* O49W16 [#1]: HSE calculated E_g 2.5 eV
* As2Ru3V2 [#160]: r²SCAN calculated E_g 0.0 eV
* anticotunnite lithium oxide, uniaxial strain ∥ [100]: -0.8%: GLLB-SC calculated E_g 9.6 eV [measured: unstrained Li2O (Fm-3m): optical gap = 6.6 eV (optical absorption)]
* PrYCu2O4 [P-3m1]: HSE (remark: 4f levels left out) calculated E_g 3.8 eV
* Ga3InSn3 [#148]: HSE calculated E_g 0.0 eV
* cobalt(II) arsenate (Co3(AsO4)2) [#14]: r²SCAN+U calculated E_g 2.6 eV
* B3EuLiS6 [#9]: HSE calculated E_g 2.5 eV
* InIrLiNb [#216]: HSE calculated E_g 1.1 eV
* LuPd5P [P4/mmm]: HSE calculated E_g 0.0 eV
* Ba2CaCs6I12 [#148]: HSE calculated E_g 4.7 eV
* Ti6In2N [P-3m1]: r²SCAN calculated E_g 0.0 eV
* Ca4NPSe [#63]: GGA-PBEsol calculated E_g 0.7 eV
* HfPd3Si4 [Pm]: GGA-PBEsol calculated E_g 0.0 eV
* pyrochlore Sc2Si2O7 [Fd-3m], -2% biaxial strain in the (111) plane: HSE calculated E_g 5.6 eV
* BaCl6LiSb [#149]: HSE calculated E_g 4.1 eV
* Sn2Pb3Si3 [Amm2], +0.75% biaxial strain in the (001) plane: HSE calculated E_g 0.0 eV
* Rb2SnTe4Zn [#121]: HSE calculated E_g 1.5 eV
* ordered VS0.5Te1.5 [#164]: r²SCAN+rVV10 calculated E_g 0.0 eV
* Al2MgSe4 [#166]: GW (G0W0@r²SCAN) calculated E_g 2.9 eV
* Fe2VAl [F-43m]: HSE calculated E_g 0.0 eV
* AgAl2S4 [P-42m], +0.5% biaxial strain in the (001) plane: HSE calculated E_g 0.0 eV
* TeY2Zn [#166]: r²SCAN+rVV10 calculated E_g 0.0 eV
* BaCoO6W [#5]: HSE calculated E_g 3.1 eV
* Lu2O5Ti [#15]: HSE calculated E_g 4.7 eV